First-principles data

formula & space group & case & expt. & theory & bulk elastic modulus [GPa] \\
\hline
AlP & I-4m2 & - & AlP (F-43m): bulk modulus = 95 GPa & PBEsol & 87 \\
zinc-blende ZnS & - & - & bulk modulus = 77.1 GPa & LDA & 88 \\
LaIr$_{3}$Sn$_{4}$ & P4/mmm & NSP calculation & - & r2SCAN & 131 \\
L12 TiRh$_{3}$ & - & - & - & PET-OMAD-S (machine-learned potential) & 233 \\
tetragonal Pt2Si2Sm & P4/nmm, no. 129 & - & - & r2SCAN & 164 \\
U$_{2}$Co$_{2}$Al & P4/mbm & - & - & r2SCAN & 109 \\
SiSn & P-6m2 & biaxially strained by -0.8% in the (0001) plane & - & PBEsol & 65 \\
alpha-CsHF2 & I4/mcm & - & - & PBEsol & 22 \\
TiSiC$_{2}$ & P3m1 & ε_[11-20] = +0.75%, uniaxial & - & PBEsol & 176 \\
ZrTaC$_{2}$ & P4/mmm & - & - & PET-OMAD-S (machine-learned potential) & 262 \\
CeB3C & P4/mbm & - & - & PBE & 208 \\
AlSb & F-43m & at 2 GPa & AlSb (F-43m) at ambient pressure: bulk modulus = 59.2 GPa (298 K, adiabatic) & PET-OMAD-S (machine-learned potential) & 61 \\